DFT results

| formula | symmetry | system | experimental value | method | remark | result |
|---|---|---|---|---|---|---|
| VMnCoB2 | Imm2 | - | - | r²SCAN | - | density 6.83 g/cm³; cohesive energy 5.50 eV/atom; states at Fermi level 0.50 per eV per atom |
| cristobalite-type boron arsenate | - | - | density = 3.64 g/cm³ (tetragonal, 298 K) | r2SCAN+rVV10 | - | density 3.71 g/cm³; energy above competing phases -52 meV/atom; cohesive energy 5.32 eV/atom |
| La5Pb3As | P63/mcm | - | - | r²SCAN | - | formation energy -1.05 eV per atom |
| MgVO2(OH)2 | P2_12_12, #18 | - | - | r2SCAN+D3 | - | density 3.66 g/cm³; energy above competing phases 16 meV/atom |
| K7NaO4 | P-43m, #215 | - | - | GGA-PBE | - | formation energy -1.01 eV per atom |
| TiNiAl | P4_122, #91 | - | - | r²SCAN | - | largest atomic moment 0.75 μB; magnetisation 0.30 T; size of the spin polarisation at Fermi level 33 %; lead of parallel spins over the best other order 13 meV per magnetic atom |
| chromium antimony trisulfide | Pnma, #62 | - | - | r²SCAN | - | density 4.29 g/cm³; energy above competing phases -19 meV/atom; cohesive energy 3.66 eV/atom |
| K2Zn2W3O12 | C2, #5 | - | - | r²SCAN | - | volume 19.6 Å³ per atom |
| Hf2NiPt | P2_1/m, #11 | ISPIN = 1 | - | r²SCAN | - | volume 17.4 Å³ per atom |
| Ba4OTe3 | P4/nmm, #129 | - | - | HSE | - | calculated least direct gap 2.44 eV |
| rocksalt strontium monoselenide | - | - | volume = 30.23 Å³/atom (diffraction) | r²SCAN | - | volume 31.0 Å³ per atom |
| NdPdSn | P-62m, #189 | - | - | GGA-PBE | - | density 8.72 g/cm³; energy above competing phases -87 meV/atom; states at Fermi level 0.36 per eV per atom |
| rock-salt RbI | Fm-3m | - | volume = 49.21 Å³/atom (diffraction) | GGA-PBE | - | volume 52.6 Å³ per atom |
| Y2C | R-3m | - | volume = 22.71 Å³/atom (diffraction) | PET-OMAD-S (machine-learned potential) | - | volume 22.2 Å³ per atom |
| lutetium oxyselenide | P-3m1, #164 | - | - | HSE | - | net magnetic moment 0.00 μB per atom |
| monosodium cyanamide | Pbcm, #57 | - | - | r²SCAN | - | net magnetic moment 0.00 μB per atom |
| Mn2RuPd | Fm-3m, #225 | - | - | r²SCAN | - | formation energy -0.22 eV per atom |
| Ca3Al2Si4 | P-62m, #189 | - | - | r²SCAN | - | net magnetic moment 0.00 μB per atom |
| Nb4CuSi | P4/mcc | - | - | anisotropic Eliashberg theory in r2SCAN | - | superconducting temperature by anisotropic Eliashberg theory in r2SCAN 4.2 K |
| TaNbMoC2 | R3m, #160 | - | - | GGA-PBEsol | - | bulk modulus 290 GPa |
| ScAlN2 | P-4m2, #115 | +1.5% (100) biaxial strain, out-of-plane dimension fixed | - | GGA-PBEsol | - | mean distance to the nearest neighbour 1.985 Å; shortest distance from Al to its first shell of neighbours 1.946 Å; longest distance from Al to its first shell of neighbours 1.961 Å |
| Li2SiP2 | Cc, #9 | - | - | HSE | - | volume 17.1 Å³ per atom |
| BaCr2P2 | I4/mmm, #139 | - | - | GGA-PBE | - | net magnetic moment 0.00 μB per atom |
| wurtzite gallium mononitride | - | uniaxial strain ε = -2% along [0001] | unstrained GaN (P63mc): volume = 11.52 Å³/atom (diffraction) | PET-OMAD-S (machine-learned potential) | - | volume 11.2 Å³ per atom |
| AgHg2InTe4 | I-42m, #121 | - | - | HSE | - | calculated band gap 0.48 eV |
| TiNi4Te | F-43m | - | - | r²SCAN | - | formation energy -0.09 eV per atom |
| dithallium oxide | R-3m, #166 | 2D slab, 1L | - | r2SCAN+D4 | - | cleavage energy 0.28 J/m² |
| Tb2Ir2CuAl | C2/m | - | - | r²SCAN | - | energy above competing phases 44 meV/atom; states at Fermi level 0.43 per eV per atom |
| RbKF2 | P4/mmm | - | - | GGA-PBE | - | volume 21.9 Å³ per atom |
| diamond (C) crystal grown at a temperature of 1700 °C with 10^19 beryllium atoms per cubic centimeter | - | - | - | r2SCAN | - | supersaturation 3.31 eV |
| FeCoRuGe | F-43m, #216 | - | - | GGA-PBE | - | formation energy -0.13 eV per atom |
| LuH2 | Fm-3m | on the lattice of LaH2 | unstrained LuH2 (cubic fluorite, Fm-3m): resistivity = 9.3 μΩ cm (295 K, four-probe resistivity) | r²SCAN | doubtful | resistivity at 300 K 158.1 μΩ cm |